DFT results

| crystal | symmetry | theory | remark | ΔHf [eV atom⁻¹] | experimental value |
|---|---|---|---|---|---|
| BiS6Ta3 | P6322 | hybrid DFT (HSE06) | - | -1.08 | - |
| HgGa2O2Se2 | P1 | hybrid DFT (HSE06) | doubtful: it includes the strain energy of another functional's geometry | -0.98 | - |
| I8In3Rb3Sr | R-3m | r²SCAN+rVV10 | - | -1.24 | - |
| ScZr4 | I4/m | PET-OMat-S (machine-learned potential) | - | 0.03 | - |
| PbCdO3 | R-3 | DFT (r2SCAN) | - | -1.12 | - |
| CuLi4Ni3O16P4 | Pm | r²SCAN+U | - | -2.22 | - |
| Ta4NbW5 | P4/mmm | hybrid DFT (HSE06) | - | -0.09 | - |
| AuNi3Sr2Zn4 | Amm2 | hybrid DFT (HSE06) | - | -0.21 | - |
| nickel monogermanide | P213 | DFT-LDA | doubtful: it includes the strain energy of another functional's geometry | -0.23 | - |
| AgCaGa2Zn2 | P-3m1 | DFT (r2SCAN) | - | -0.25 | - |
| PdY3Zn8 | R3m | DFT (r2SCAN) | - | -0.41 | - |
| BaO6Ru2 | Pbam | DFT (r2SCAN) | - | -1.55 | - |
| Nb4MoC4 | I4/m | DFT (r2SCAN) | - | -0.59 | - |
| GeSi5 | P3m1 | RPA@r²SCAN | - | 0.00 | - |
| Fe6La12Mg | Im-3 | DFT (r2SCAN) | - | 0.14 | - |
| CuS2Y | C2/m | DFT-LDA | doubtful: it includes the strain energy of another functional's geometry | -1.51 | - |
| AgCuF6 | R-3 | DFT (r2SCAN) | - | -1.41 | - |
| GeHoPt | Pnma | DFT (r2SCAN) | - | -1.25 | - |
| Zn2SnGeSb4 | I-4 | DFT (r2SCAN) | - | -0.07 | - |
| Cr3Ni12Zn | P4/mmm | DFT (r2SCAN) | - | -0.02 | - |
| scheelite-type calcium molybdenum oxide | - | rev-vdW-DF2 | - | -2.71 | formation enthalpy = -1545 kJ/mol (298.15 K, solution calorimetry and solubility) |
| europium dicarbide | I4/mmm | DFT (r2SCAN) | - | -0.19 | EuC2 (phase not stated): formation enthalpy = -37.9 kJ/mol |
| β-sodium azide | - | DFT (r2SCAN) | - | -0.13 | formation enthalpy = 21.7 kJ/mol (298.15 K) |
| GeNTi2 | P63/mmc | DFT (r2SCAN) | - | -1.30 | - |
| AgGaY2 | Amm2 | DFT (PBEsol) | - | -0.48 | - |
| Bi12In19IrO48 | R-3 | HSEsol | - | -1.38 | - |
| Pt2Sc3 | P-3m1 | OFR2 | doubtful: it includes the strain energy of another functional's geometry | -1.10 | - |
| magnesium thioaluminate | I-4 | DFT (r2SCAN) | - | -1.41 | - |
| CoPdSi | P63/mmc | revTPSS | doubtful: it includes the strain energy of another functional's geometry | -0.48 | - |
| Au12Ga2In5 | C2/m | DFT (r2SCAN) | - | -0.16 | - |
| AlCaSr | C2/m | DFT (r2SCAN) | - | -0.16 | - |
| Ga4In2Sr3 | C2/m | DFT (r2SCAN) | - | -0.56 | - |